Computed values

1. wurtzite indium phosphide (P63mc): GW (G₀W₀@r2SCAN) calculated bandgap energy 1.5 eV [experimental value: InP (P63mc): band gap = 1.42 eV (nanostructure, 300 K, photoluminescence)]
2. VAu8Al2 (Cm): DFT-r2SCAN mean atoms-in-molecules (AIM) basin volume for V 11.3 Å³, mean atoms-in-molecules (AIM) basin volume for Au 20.9 Å³, mean atoms-in-molecules (AIM) basin volume for Al 6.2 Å³